{"formula": "ZnIn2S4 ((III)a layered polytype, R3m, hexagonal axes, 21 atoms per cell, 300 K)", "source": "measured", "volume of the unit cell [Å³]": 475.2}
{"formula": "CoF3 (VF3 type, R-3c, hexagonal axes, 24 atoms per cell)", "source": "measured", "volume of the unit cell [Å³]": 290.2}
{"formula": "PbO (red, PH4I type (B10), P4/nmm, Z = 2)", "source": "measured", "volume of the unit cell [Å³]": 78.41}
{"formula": "Ho2Ru2O7 (pyrochlore, Fd-3m, 88 atoms per cell)", "source": "measured", "volume of the unit cell [Å³]": 1046}
{"formula": "C7H9FN2O2 (P-1, Z = 2, 296 K, diffraction)", "source": "measured", "volume of the unit cell [Å³]": 408.1}
{"formula": "BaPd2As2 (high-temperature form, ThCr2Si2 type, I4/mmm, Z = 2)", "source": "measured", "volume of the unit cell [Å³]": 207.6}
{"formula": "Na2MgScF7 (Imma, Z = 4, powder)", "source": "measured", "volume of the unit cell [Å³]": 578}
{"formula": "RbCr2BiO8 (Pnna, Z = 4, 293 K, diffraction)", "source": "measured", "volume of the unit cell [Å³]": 756.4}
{"formula": "Be5Au (F-43m, Z = 4, diffraction)", "source": "measured", "volume of the unit cell [Å³]": 226.6}
{"formula": "SbSBr (Pnma, Z = 4, diffraction)", "source": "measured", "volume of the unit cell [Å³]": 321}
{"formula": "VAs (Pnma, 8 atoms per cell, powder X-ray diffraction)", "source": "measured", "volume of the unit cell [Å³]": 123.9}
{"formula": "LiMnBO3 (P-6, Z = 3, diffraction)", "source": "measured", "volume of the unit cell [Å³]": 182}